michenerite (BiPdTe), (111) facet, top layer 3 Te, then 3 Bi / r2SCAN+rVV10 / work function Φ 4.98 eV
CaLaPdAu [Amm2], (011) facet, top layer a half layer of Ca, then La / r²SCAN / work function Φ 2.76 eV
Mn2FeAl [Imm2], (011) surface, ending in half a plane of Mn over Al / r²SCAN / work function Φ 3.84 eV
TaSe2 [Ama2], (100) facet / r2SCAN+rVV10 / work function Φ 5.51 eV [experiment: TaSe2 (P63/mmc): work function = 5.5 eV (film, 4 layers, in-situ ultraviolet photoemission)]
Ni4FeS4 [I-42m], (101) facet, top layer Ni, then S, Ni, S and NiFe / r²SCAN / work function Φ 5.05 eV
SrRhP [P2_13], (520) facet / r²SCAN / work function Φ 3.24 eV
clathrate-I Ba4Au3Si20, (110) facet, top layer BaAu, then Si / r²SCAN / work function Φ 3.62 eV
Y2CuTe, (010)-oriented film, ≈11-Å-thick layer with the outermost Te substituted by Se, indices in the ordered crystal's lattice basis / HSE / work function Φ 3.08 eV
MgZn2-type ErOs2, (0001) facet, top layer Er, then 3 Os / r²SCAN / work function Φ 1.98 eV
ScInTe2 [R3m], (01-12) facet, top layer In, then Te / r2SCAN+rVV10 / work function Φ 3.43 eV
GdNi2 [Fd-3m], (100) surface / r²SCAN / work function Φ 3.18 eV
HfTa2Se6 [C2/m], isolated sheet, number of layers: 1 / HISS / work function Φ 5.05 eV